Computed values

In5Bi2 in C2/m
functional: r2SCAN+rVV10
E_hull: 63 meV per atom
cohesive energy: 2.58 eV/atom
D(EF): 0.49 per eV per atom
band value of the electronic specific heat coefficient: 8.12 mJ/(mol K²)
mass per unit volume: 8.36 g/cm³
energy of formation including the spin-orbit interaction: 0.035 eV/atom

ScPt2Sn in P63/mmc
functional: r2SCAN meta-GGA
E_hull: 16 meV per atom
cohesive energy: 5.67 eV/atom
D(EF): 0.40 per eV per atom
band value of the electronic specific heat coefficient: 3.76 mJ/(mol K²)
mass per unit volume: 12.33 g/cm³
energy of formation including the spin-orbit interaction: -0.985 eV/atom

Ni4PtCu15 in P4/mmm
functional: r2SCAN meta-GGA
E_hull: 33 meV per atom
cohesive energy: 4.14 eV/atom
D(EF): 0.52 per eV per atom
band value of the electronic specific heat coefficient: 24.6 mJ/(mol K²)
mass per unit volume: 10.06 g/cm³
energy of formation including the spin-orbit interaction: 0.000 eV/atom

vanadium sesquisulfide (V2S3) in R-3c, No. 167, at 6 gigapascals
functional: PBEsol+DMFT
Sommerfeld coefficient γ: 4.820 mJ/(mol K²)

V3Mo3Sb2 in R32, No. 155
functional: r2SCAN meta-GGA
E_hull: 35 meV per atom
cohesive energy: 4.66 eV/atom
D(EF): 0.64 per eV per atom
band value of the electronic specific heat coefficient: 12.08 mJ/(mol K²)
mass per unit volume: 9.13 g/cm³
energy of formation including the spin-orbit interaction: -0.153 eV/atom

ZrTiCSe in P-3m1
functional: r2SCAN meta-GGA
E_hull: 29 meV per atom
cohesive energy: 6.40 eV/atom
D(EF): 0.19 per eV per atom
band value of the electronic specific heat coefficient: 1.76 mJ/(mol K²)
mass per unit volume: 6.37 g/cm³

MnPdGe in P-62m
functional: r2SCAN meta-GGA
phonon entropy Sph(50 K): 14.1 J/(mol K)
phonon entropy Sph(100 K): 41.4 J/(mol K)
phonon entropy Sph(200 K): 83.4 J/(mol K)
phonon entropy Sph(298 K): 111.3 J/(mol K)
phonon entropy Sph(600 K): 162.3 J/(mol K)
phonon entropy Sph(1000 K): 200.1 J/(mol K)

Cu3Au-type Ni3In, under uniaxial strain of +2% in the [110] direction, other dimensions fixed
functional: PBEsol+DMFT
Sommerfeld coefficient γ: 27.944 mJ/(mol K²)
expt.: Ni3In (P63/mmc): Sommerfeld coefficient = 51.6 mJ/(mol K²) (with the phonons' share taken from Ni₃Sn, at a low temperature, from the heat capacity, on a sintered polycrystal)

WFe2Ni in P4/mmm, at 2.5 GPa
functional: PBEsol+DMFT
Sommerfeld coefficient γ: 21.216 mJ/(mol K²)

beta-platinum(IV) oxide (PtO2) in Pnnm, No. 58
functional: r2SCAN meta-GGA
heat capacity Cv at 50 K: 5.7 J/(mol K)
heat capacity Cv at 100 K: 18.6 J/(mol K)
heat capacity Cv at 200 K: 39.0 J/(mol K)
heat capacity Cv at 298 K: 52.2 J/(mol K)
heat capacity Cv at 600 K: 67.5 J/(mol K)
heat capacity Cv at 1000 K: 72.0 J/(mol K)

EuLuSe2 in R-3m, No. 166
functional: r2SCAN meta-GGA
E_hull: 0.0 meV per atom
cohesive energy: 4.97 eV/atom
D(EF): 0.37 per eV per atom
band value of the electronic specific heat coefficient: 3.52 mJ/(mol K²)
mass per unit volume: 8.11 g/cm³

CuInTe2 in I-42d
functional: r2SCAN+rVV10
heat capacity Cv at 50 K: 45.6 J/(mol K)
heat capacity Cv at 100 K: 77.2 J/(mol K)
heat capacity Cv at 200 K: 93.2 J/(mol K)
heat capacity Cv at 298 K: 96.8 J/(mol K)
heat capacity Cv at 600 K: 98.8 J/(mol K)
heat capacity Cv at 1000 K: 99.6 J/(mol K)